First-principles data

Sc6Ga2N in Fm-3m
functional: r2SCAN
volume: 18.8 Å³ per atom

BaSr2Zn9 in R-3m
functional: r2SCAN
shear modulus: 21.4 GPa
Young's modulus: 55.8 GPa
Poisson ratio: 0.31
density: 5.95 g/cm³
hydrostatic bulk modulus: 48.3 GPa
universal anisotropy index: 0.44

MnP-type molybdenum monoarsenide, (100)-oriented surface, outermost layer As, subsurface Mo
functional: r2SCAN
surface energy: 1.71 J/m²

KNaCu2Se2 in P-3m1
functional: PBEsol+D3
theoretical band gap: 0.00 eV

HfZrPt in P4/mmm
functional: r2SCAN
theoretical band gap: 0.00 eV

half-Heusler TiIrAs in F-43m
functional: PBEsol
lowest optical phonon at the zone centre (negative if imaginary): 204.9 cm⁻¹
mean lattice thermal conductivity at 300 K: 26.26 W/(m K)
mean lattice thermal conductivity at 300 K with a single isotope of each element: 26.67 W/(m K)
birefringence (extraordinary less ordinary index): 0.000

lutetium niobate in P2/c, titanium-on-niobium substitution (Ti_Nb)
functional: r2SCAN with HSE06 band edges
unpaired electrons (charge +1): 0.00
unpaired electrons (charge 0): 1
unpaired electrons (charge -1): 0.00

β-Ga2O3(010) contacted by Ta2Ni
functional: r2SCAN with HSE06 band edges
remark: this method failed its lab check
electron barrier: 0.00 eV
hole barrier: 4.18 eV

Rb6RaI8 in Fm-3m
functional: r2SCAN+rVV10
energy above hull: 32 meV/atom
cohesive energy: 2.97 eV/atom
density: 3.72 g/cm³
formation energy with spin-orbit coupling: -1.735 eV/atom

Ni3Cu in Imm2
functional: r2SCAN
remark: metallic, and in good metals electrons carry most of the heat
bulk over shear modulus: 2.60
longitudinal sound speed: 5.76 km/s
transverse sound speed: 2.90 km/s
mean sound speed: 3.26 km/s
Debye temperature: 440 K
minimum lattice thermal conductivity: 1.3 W/(m K)

YPd5Al7 in Imm2
functional: r2SCAN
field gradient Vzz (Y): -2.78 ×10²¹ V/m²
field gradient's asymmetry (Y): 0.63

Rb3Sm2TbTe6 in C2/m
functional: r2SCAN+rVV10
hole mass (along a): 0.38 m_e
hole mass (along b): 0.38 m_e
hole mass (normal to the ab plane): 2.4 m_e

RbBiCu2F8 in I422
functional: r2SCAN shifted to the HSE06 gap
refractive index at 589 nm (across c): 1.59
refractive index at 589 nm (along c): 1.62

Ni6Ga2B in Fm-3m
functional: r2SCAN
remark: metallic, and in good metals electrons carry most of the heat
bulk over shear modulus: 3.48
longitudinal sound speed: 5.69 km/s
transverse sound speed: 2.59 km/s
mean sound speed: 2.92 km/s
Debye temperature: 394 K
minimum lattice thermal conductivity: 1.2 W/(m K)

C18H16Cl2N2O10 in P-1
functional: r2SCAN+rVV10
mean Bader charge (C): 0.34 e
mean Bader charge (H): 0.16 e
mean Bader charge (O): -0.91 e
mean Bader charge (N): 0.39 e
mean Bader charge (Cl): -0.21 e

olivine-type CaYGaO4, (301)-oriented surface, outermost layer O, subsurface O and Ga, from the bulk band edges
functional: HSE06
surface ionization energy: 7.38 eV

amorphous silicon aluminum lanthanum boron oxynitride (Al/(Si+Al+La+B) = 0.26, La/(Si+Al+La+B) = 0.14, B/(Si+Al+La+B) = 0.06, N/(N+O) = 0.45)
functional: r2SCAN+rVV10
remark: a learned potential made the glass
harmonic heat capacity (500 K): 0.766 J/(g K)
harmonic heat capacity (600 K): 0.814 J/(g K)

Sr3PBr3 in Pm-3m
functional: r2SCAN
density: 3.715 g/cm³
mean distance to the nearest neighbour: 3.101 Å
lattice constant a: 6.201 Å
mean distance from the P site to its 6 nearest neighbours: 3.101 Å

Li4CrSiO6 in C2
functional: r2SCAN+U
hole mass (at 5° from [101]): 1.9 m_e
hole mass (along b): 3.5 m_e
hole mass (at 4° from [10−1]): 5.7 m_e

Hf6FeNi in I4/mmm, (100)-oriented surface, 11.2 Å film
functional: PBEsol
theoretical band gap: 0.00 eV

CaPO3F·2H2O in P-1
functional: r2SCAN+rVV10
electrons per atom (filled shells, H 1s): 0.4
band centre from the valence band top (filled shells, H 1s): -6.63 eV
electrons per atom (filled shells, P 3p): 1.0
band centre from the valence band top (filled shells, P 3p): -4.61 eV
electrons per atom (filled shells, O 2p): 5.1
band centre from the valence band top (filled shells, O 2p): -2.64 eV

K4AuBr3 in Cmmm
functional: HSE06
theoretical least direct gap: 3.77 eV
theoretical band gap with spin-orbit coupling: 3.69 eV
theoretical least direct gap with spin-orbit coupling: 3.69 eV

BaAu2P4 in Fddd, vacancy on the gold sublattice (V_Au)
functional: r2SCAN with HSE06 band edges
unpaired electrons (charge 0): 1
unpaired electrons (charge -1): 0.00

NaBiO2 in C2/c
functional: r2SCAN
energy above hull: 0.0 meV/atom
cohesive energy: 3.74 eV/atom
density: 7.07 g/cm³
formation energy with spin-orbit coupling: -1.385 eV/atom

C13H14Cl2CoN2 in Imm2
functional: r2SCAN+rVV10
energy above hull: 147 meV/atom
cohesive energy: 4.87 eV/atom
density: 1.75 g/cm³

pyrite-type PtP2 in Pa-3, P vacancy
functional: r2SCAN with HSE06 band edges
zero phonon line (hole capture at charge -1): 0.89 eV
relaxation energy (hole capture at charge -1): 0.04 eV
emission peak if radiative (hole capture at charge -1): 0.85 eV
emission width at 300 K (hole capture at charge -1): 0.11 eV

K3Mn2USe6 in C2/m
functional: r2SCAN+rVV10
magnetic moment: 0.92 μB per atom

tetragonal CdGeAs2(100)/tetragonal CdSnP2(100), fit 3
functional: HSE06
remark: not checked against measurements
valence offset (film less substrate): 0.41 eV
conduction offset (film less substrate): -0.34 eV

SrPt2Au10 in Fmmm
functional: r2SCAN
formation energy: -0.23 eV per atom

CuInSnS4 in P4322
functional: HSE06
theoretical band gap: 1.75 eV
experiment: CuInSnS4 (alloy, Fd-3m): band gap = 1.58 eV (80 K, photoluminescence)

cubic Laves phase YNi2
functional: r2SCAN
strongest Raman line: 185 cm-1

Ag2MgGeTe4 in I-4
functional: perturbation theory (r2SCAN)
electronic permittivity, as AMSET was given it: 9.9